Simulation summary

r2SCAN+rVV10 run on hafnium magnesium oxide glass (Mg/(Hf+Mg) = 0.12) (remark: a learned potential made the glass; this method failed its lab check; its conductivities tend to be low) finished: harmonic (Allen-Feldman) thermal conductivity at 100 K = 0.401 W/m-K, harmonic (Allen-Feldman) thermal conductivity at 150 K = 0.557 W/m-K, harmonic (Allen-Feldman) thermal conductivity at 200 K = 0.677 W/m-K, harmonic (Allen-Feldman) thermal conductivity at 250 K = 0.765 W/m-K, harmonic (Allen-Feldman) thermal conductivity at 400 K = 0.908 W/m-K, harmonic (Allen-Feldman) thermal conductivity at 500 K = 0.952 W/m-K
PET-OMat-S+D3(BJ) (machine-learned potential) run on K2HgCl4 (C2/m) finished: isotropic shear modulus μ (Hill approximation) = 7.47 GPa, isotropic Young's modulus in the Voigt–Reuss–Hill (VRH) scheme = 19.51 GPa, Hill-averaged Poisson ratio = 0.306, longitudinal sound velocity vl (polycrystalline) = 2.772 km/s, polycrystalline transverse sound velocity = 1.465 km/s, ΘD (elastic) = 159.3 K
r2SCAN+rVV10 run on KTl4I5 (Immm) (remark: without LO-TO splitting) finished: highest optical phonon frequency at Γ = 120 1/cm
r2SCAN meta-GGA run on Rh3AuGa2 (P4/mmm) finished: optical absorption per unit volume of a small spherical particle in water between 400 and 700 nm = 17 μm²/μm³, optical absorption per unit volume of a small spherical particle in water between 700 and 1350 nm = 5.6 μm²/μm³
HSE06 hybrid DFT run on tetragonal SrTiO3(001) slab (I4/mcm), top layer TiO2, then SrO, from the bulk band edges finished: surface ionization potential (IP) = 7.27 eV; vs experimental value: SrTiO3 (cubic perovskite, Pm-3m): surface ionisation energy 7.5 eV ((001) face, photoelectron spectroscopy)
r2SCAN meta-GGA run on La3AgSiSe7 (P6_3) finished: effective e33 along the optimum direction = 0.48 C m⁻², maximum longitudinal piezoelectric strain constant = 9.8 pC/N, highest shear-mode piezoelectric charge coefficient = 14.1 pC/N, absolute value of the hydrostatic piezoelectric modulus dh = 2.3 pC/N, largest longitudinal open-circuit electric field per unit uniaxial stress = 64.8 mV m/N, maximum k_t² = 1.6 %
r2SCAN+rVV10 run on TlGeClF2 (P2_1/m) finished: formation energy relative to the convex hull = 57 meV per atom, cohesive energy per atom = 3.70 eV/atom, ρ_calc = 5.35 g/cc, formation enthalpy with spin-orbit coupling = -1.764 eV/atom
r2SCAN meta-GGA run on monoclinic CdSiO3 finished: ΔE(VB1–VB2) = 0.00 eV
r2SCAN meta-GGA run on CsK3NaH5 (Cm) finished: max. Γ phonon freq. (computed cell) = 793.8 1/cm
r2SCAN shifted to the HSE06 gap + SOC run on YPoBr (Pmmn) finished: long-wavelength refractive index = 2.58, ion-clamped dielectric constant = 6.67, real part of the complex refractive index at 589 nm = 3.30, long-wavelength refractive-index anisotropy = 0.499, double refraction for 589 nm light = 1.205, absorption threshold for vertical transitions at α = 1 μm⁻¹ = 1.93 eV
r2SCAN+rVV10 run on BaSeS2 (C2/c) finished: density-of-states mass of conduction electrons = 0.50 m0, effective density of states in the conduction band at 300 K = 9e+18 cm^-3, energy difference between the first and second conduction bands = 1.25 eV, hole effective mass = 0.95 m0, hole density-of-states effective mass = 1.5 m0, 300 K effective density of valence-band states NV = 4.8e+19 cm^-3
PET-MAD-S 1.6 (machine-learned potential) run on famatinite Cu3SbS4 (I-42m), uniaxial [110] strain of +0.8% finished: elastic strain energy = 0.289 meV per atom, uniaxial stress (tension positive) = 0.613 GPa
r2SCAN meta-GGA run on ThRhSn (P-62m) finished: superconducting Tc for a Coulomb pseudopotential of 0.10 = 0.00 K, superconducting Tc for a Coulomb pseudopotential of 0.16 = 0.00 K
r2SCAN meta-GGA run on MgRh3B (Imm2) finished: lightness in the CIE L*a*b* color space = 84, CIELAB a* (+ red, − green) = -1, b* coordinate in CIELAB colour space = 2, C* (CIELAB color) = 2
r2SCAN meta-GGA run on Ba2LaTeO6 (I4/m) finished: lightness in the CIE L*a*b* color space = 43, CIELAB a* (+ red, − green) = 0.00, b* coordinate in CIELAB colour space = -8, C* (CIELAB color) = 8
DFT-LDA run on Sn3Ge7 (Imm2), neutral Ge vacancy (site 3 of 7), 30 atoms/cell finished: DOS within ~0.4 eV of EF = 0.236 states/eV per atom
r2SCAN meta-GGA run on Bi6NpO12 (R-3) finished: formation energy per atom = -1.69 eV/atom
HSE06 hybrid DFT run on Na12Co4NbO4(CO3)4(PO4)3 (P1) finished: theoretical energy band gap = 4.80 eV
HSE06 hybrid DFT run on 2H-MoS2, F–Re complex (F_S–Re_Mo) (remark: the donor level of Re_Mo is probably too deep) finished: binding energy of the complex (> 0 is attractive) for Fermi energy at the valence band edge = -0.50 eV, binding energy of the complex (> 0 is attractive) for Fermi energy at mid-gap = 0.44 eV, binding energy of the complex (> 0 is attractive) for Fermi energy at the conduction band edge = 0.70 eV, binding energy of the complex (> 0 is attractive) for neutral pair from neutral constituents = 0.73 eV
r2SCAN meta-GGA run on Ti4CoRh (P4/mmm) finished: ρλ along the worst axis = 42.1 ×10⁻¹⁶ Ω m²
PBEsol + SOC run on D019 WIr3 finished: electron-phonon interaction constant λel-ph = 0.36, proportion of the total e-ph coupling strength λ carried by the three lowest-lying branches = 11 %, Tc = 0.16 K, superconducting Tc from anisotropic theory = 0.17 K, critical temperature Tc estimated with McMillan's equation = 0.18 K, Allen–Dynes Tc = 0.18 K
r2SCAN meta-GGA run on KYb(SO4)2 (P-1) finished: magnitude of the Yb spin magnetic moment with spin-orbit coupling = 0.85 μB, net spin moment with SOC = 0.91 μB per formula unit
HLE16 run on FeTi2O5(001) slab (Cmcm), 5.0 Å thin film finished: largest local magnetic moment (spin contribution) = 3.658 μB
r2SCAN meta-GGA run on SrPb2N2 (P-3m1) finished: ρ_calc = 8.342 g/cc, average nearest-neighbour interatomic distance = 2.467 Å, length of lattice vector a = 3.579 Å, c lattice constant = 9.510 Å, ⟨d⟩ from the Pb site to its 4 NNs = 2.710 Å